Simulation summary

| Crystal | Symmetry | measured | Functional | Result |
|---|---|---|---|---|
| L12 LaPb3 | Pm-3m | a = 4.906 Å (diffraction) | DFT (r2SCAN) | lattice parameter a 4.948 Å; calculated density 10.42 g/cm³; mean nearest-neighbour distance 3.499 Å; average distance from La to its 12 nearest neighbors 3.499 Å |
| alumotantite (AlTaO4) | - | - | DFT (r2SCAN) | static dielectric constant κ 33.2 |